Simulation summary

MACE-MPA-0 (machine-learned potential) predicts that 4H hexagonal Ag (initial structure: P63/mmc) has an energy relative to the fcc structure of 1.01 meV/atom.
PET-OMAD-S (machine-learned potential) gives CaSn (space group Cmcm, no. 63) a bulk modulus of 38 GPa.
DFT (PBEsol) gives Sr2Au9 (space group Pmmm) an energy of formation of -0.4 eV per atom.
r2SCAN meta-GGA gives Rb2OsO4 (space group P-62m, no. 189) a density of 5.70 g/cm³, an energy above competing phases of -39 meV/atom and a cohesive energy of 4.54 eV/atom.
r2SCAN+rVV10 predicts that Rb2MgSiS4 (space group C2, no. 5) has a volume of 28 Å³ per atom.
r2SCAN meta-GGA predicts that GdY(PO4)2 (space group I-4m2) has a mean linear thermal expansion at 300 K in the full quasi-harmonic approximation by r2SCAN of 4.2 10⁻⁶/K, a share of the positive part of the expansion at 300 K that modes with a negative Grüneisen parameter cancel, by r2SCAN of 14 % and a mismatch between 5 × 10⁻⁶/K and the mean linear thermal expansion from 300 to 1000 K by r2SCAN of 0.2 10⁻⁶/K.
DFT (PBEsol) gives AlN (ε_biax = -1% in the (0001) plane) a strain normal to the (0001) plane of 0.585 %.
PBEsol+DMFT at 600 K, paramagnetic predicts that NiTc2O6 (space group P42/mnm, no. 136) (double counting: following, kelvin: 600) has a gap of the paramagnet by DMFT of 0.0 eV, a paramagnet's largest lasting local moment along one axis by DMFT of 1.6 μB and a largest instantaneous local moment along one axis by DMFT of 2.10 μB.
HSE06 with spin-orbit coupling gives Ag2PbO2 (space group C2/c, no. 15) a valley splitting of the valence edge in HSE06 of 0.000 meV.
HSE06 hybrid DFT predicts that LiCu3TiS4 (space group P-43m, no. 215) has a computed band gap of 2.6 eV. In experiments on LiCu3TiS4 (P-43m), the band gap is 2.23 eV (powder, diffuse reflectance).
r2SCAN+rVV10 predicts that CsTlTa2Se6 (space group P1, no. 1) has a net moment of 0.0 μB per atom.
AM05 predicts that InN (-4.5% biaxial (10-10) strain at constant perpendicular cell length) has an energy relative to the unstrained cell of 59.81 meV/atom and a mean in-plane stress, positive in tension of -14.64 GPa.
DFT (PBEsol) predicts that Ca2SeS (space group P4/mmm, no. 123) has a bulk modulus of 56 GPa.
HSE06 hybrid DFT predicts that Y2SiI2 (space group P-3m1, no. 164) has a computed band gap of 0.4 eV.
r2SCAN meta-GGA gives TbSc2ZrP4 (space group I4/mmm, no. 139) a density of 4.87 g/cm³, an energy above competing phases of 34 meV/atom and a states at Fermi level of 0.22 per eV per atom.
r2SCAN meta-GGA predicts that SrPt2Al2 (space group P4/nmm, no. 129) has a width of the hyperbolic range of photon energy of 0.00 eV, a chroma C* of 8, a lightness L* of 85, a redness a* of -2, a yellowness b* of 8 and a least plasma energy over polarisations of 3.54 eV.
rev-vdW-DF2 predicts that PdBr2 (space group P21/c, no. 14) has a net moment of 0.0 μB per atom.
MACE-MPA-0 (machine-learned potential) predicts that Al3Ag (space group P4/mmm, no. 123) has an elastic constant C44 of 15.91 GPa, a Poisson's ratio (Hill average) of 0.389, a longitudinal speed of sound in a polycrystal of 4.973 km/s, a transverse speed of sound in a polycrystal of 2.118 km/s and an elastic Debye temperature of 278.9 K.
r2SCAN meta-GGA predicts that MgZrCl6 (space group Fm-3m, no. 225) has a volume of 31 Å³ per atom.
r2SCAN meta-GGA predicts that ScGaTe3 (space group P63/mcm, no. 193) has a volume of 37 Å³ per atom.
r2SCAN+rVV10 predicts that CsYCdSe3 (space group Cmcm, no. 63) has a density-of-states mass of the electrons of 0.92 mₑ, an electron mass in the lightest direction of 0.30 mₑ, an electron mass in the heaviest direction of 1.25 mₑ, an electrons' distance to the next band at their edge of 0.35 eV, a density-of-states mass of the holes of 1.19 mₑ and a hole mass in the lightest direction of 0.37 mₑ.
r2SCAN gives Nb-doped MoS2 (10^19.78 cm⁻³) grown at 400 °C with an anion share of 0 a log10 of the holes per cm³ of 19.78 and a supersaturation of 0.244 eV.
anisotropic Eliashberg theory in PBEsol gives Tc2AlSi2 (space group I4/mmm, no. 139) a superconducting temperature by anisotropic Eliashberg theory of 8.5 K.
DFT-LDA predicts that K2MgZnF6 (space group Fm-3m, no. 225) has a transverse speed of sound in a polycrystal of 3.471 km/s and an elastic Debye temperature of 499.8 K.